First-principles data

Cr3Na3O10Ti2 in Cm was studied in r²SCAN, where its V/N equals 11.5 Å^3/atom.
Within r2SCAN+U, NaNiO3 in P2/m is found to have a V/N of 12.7 Å^3/atom.
Within PET-OMAD-S (machine-learned potential), A15 SbTi3 is found to have a V/N of 17.1 Å^3/atom. As measured, it has a volume of 17.76 Å³/atom (diffraction).
BaHgPb in P63/mmc was studied in r2SCAN+rVV10, where its localised surface plasmon Q factor (−ε_1/ε_2) for 633 nm light equals 0.27, its reflectivity at 633 nm equals 55 %, its visible light transmittance of a film 10 nm thick equals 32 % and its reflectance contrast between polarisations at 633 nm equals 25 points.
Cl6CoV2 in Pnn2 was studied in r2SCAN+U+rVV10, where its E_form equals -1.37 eV per atom.
B1 caesium iodide was studied in r2SCAN+rVV10, where its mass per unit volume equals 3.82 g/cm3, its decomposition energy ΔE_d (compound minus competing phases) equals 41 meV atom⁻¹ and its E_coh equals 2.88 eV per atom. As measured, CsI (Pm-3m) has a density of 4.51 g/cm³ (298 K, unactivated) and a cohesive energy of 2.7 eV per atom (from formation heats).
Within GGA-PBE, N3UV in Pnma is found to have a magnetic moment of 0.00 μB per atom.
CaY2C6 in C2/m was studied in r²SCAN, where its calculated band-gap energy equals 0.00 eV.
BaHfO5Si in P-1 was studied in r²SCAN, where its E_form equals -3.44 eV per atom.
Within r²SCAN, RbTe2Y in R-3m is found to have a harmonic average of the effective mass of holes over crystal directions of 0.358 mₑ.
Within r²SCAN, Ta5Ge3 in I4/mcm is found to have a V/N of 16.5 Å^3/atom.
Within r2SCAN+rVV10, lead monosulfide in Pnma is found to have a mass per unit volume of 7.58 g/cm3 and an E_coh of 3.75 eV per atom. As measured, PbS (Fm-3m) has a density of 7.5 g/cm³ (300 K) and a cohesive energy of 574.2 kJ/mol (standard enthalpy of atomisation at 298 K).
3C-SiC in F-43m (-1.2% biaxial strain in the (001) plane) was studied in GW (G0W0@PBE), where its calculated E_g (direct) equals 5.621 eV. Experiment gives unstrained SiC (3C, F-43m) a smallest direct gap of 6.0 eV (298 K).
Within LDA, gamma-titanium monoaluminide in P4/mmm is found to have a basal-plane ρλ of 7.918 10⁻¹⁶ Ω m² and a bulk resistivity × MFP, c direction of 10.27 10⁻¹⁶ Ω m².
Within r²SCAN, N4PU3 in R-3m is found to have a V/N of 15.0 Å^3/atom.
TmPdGe in Imm2 was studied in GGA-PBE (remark: 4f moments left out), where its magnetic moment equals 0.00 μB per atom.
Within PBE0, CuAgCl2 in P-4m2 (at 4 GPa) is found to have a calculated band-gap energy of 2.74 eV.
β-mercury(II) sulfide was studied in GGA-PBEsol, where its longitudinal wave speed c_L in a polycrystal equals 3.283 km/s, its polycrystalline shear wave velocity equals 1.453 km/s and its Debye characteristic temperature from elastic data equals 165.8 K. When HgS (cinnabar, P3121) is measured, the longitudinal speed of sound is 2.4 km/s and the transverse speed of sound is 1.27 km/s. When HgS (phase not stated) is measured, the Debye temperature is 152 K (calorimetric, extrapolated to 0 K).
TiTaNb2C4 in I-4m2 was studied in RPBE (remark: doubtful: it includes the strain energy of another functional's geometry), where its E_form equals -0.72 eV per atom.
Within r2SCAN+rVV10, Li2TcCl6 in C2/m (remark: the magnetic order is undecided) is found to have a largest atom-resolved magnetic moment of 1.85 Bohr magnetons, a volume magnetization μ_0M of 0.00 T, an absolute DOS spin polarization at E_F of 0.0 % and a magnetic energy difference ΔE = E_other − E_FM (lowest-energy other order) of -3 meV per magnetic atom.
cubic rhenium(VI) oxide (under uniaxial strain of -2.25% in the [110] direction) was studied in RPBE, where its V/N equals 13.8 Å^3/atom. Experiment gives unstrained ReO3 (Pm-3m) a volume of 13.02 Å³/atom (diffraction).
Mg3S4Zn in P6_3mc was studied in r2SCANh, where its V/N equals 21.9 Å^3/atom.
double perovskite Ba2MgWO6 in Fm-3m was studied in r²SCAN, where its magnetic moment equals 0.00 μB per atom.
Within r2SCAN+rVV10, αII-oxovanadium(V) phosphate is found to have a mass per unit volume of 3.51 g/cm3, a decomposition energy ΔE_d (compound minus competing phases) of -90 meV atom⁻¹ and an E_coh of 5.72 eV per atom.